First-principles data

chalcopyrite CuGaSe2 [I-42d] by PET-OMAD-S (machine-learned potential) => volume 21.5 Å³/atom; vs measured: volume 21.76 Å³/atom (293 K, diffraction)
Ca1 Na1 O3 Sc1 [C2] by DFT (r2SCAN) => volume 12.1 Å³/atom
Al2 In2 N5 Sc1 [R3m] by MS2 => volume 13.3 Å³/atom
Al3VO6 [C2] by r2SCAN+U => volume 8.9 Å³/atom
Ba1 S3 U1 [Pnma] by DFT (r2SCAN) => volume 28.5 Å³/atom; vs measured: volume 27.70 Å³/atom (100 K, diffraction)
Sr2HfO4 [Cmce] by DFT (r2SCAN) => volume 15.2 Å³/atom
Co1 Cu1 Mn1 O4 [Imma] by DFT (r2SCAN) => volume 9.6 Å³/atom
cubic strontium fluoride by SCAN => volume 16.1 Å³/atom; vs measured: volume 15.54 Å³/atom (diffraction)
α-chromium by DFT (PBEsol) (remark: doubtful) => volume 11.1 Å³/atom; vs measured: volume 11.99 Å³/atom (diffraction)
Br5 Na2 Sb1 [C2] by r2SCAN+rVV10 => volume 31.2 Å³/atom
trirutile LiTaWO6 by DFT (r2SCAN) => volume 11.3 Å³/atom
rock-salt zirconium nitride by PET-OMat-S (machine-learned potential) => volume 12.1 Å³/atom; vs measured: volume 11.99 Å³/atom (diffraction)
Eu1 Na1 O4 Ti1 [Cmcm] by DFT (r2SCAN) => volume 14.5 Å³/atom
Hg1 O2 Sr1 [R-3m] by DFT (PBEsol) => volume 19.9 Å³/atom; vs measured: Hg1 O2 Sr1 (P3221): volume 20.14 Å³/atom (diffraction)
Ac3 Po4 [I-43d] by DFT (r2SCAN) => volume 38.5 Å³/atom
ceria (CeO2) [Fm-3m], -1% biaxial strain in the (001) plane by LAK => volume 13.6 Å³/atom; vs measured: unstrained CeO2 (Fm-3m): volume 13.20 Å³/atom (diffraction)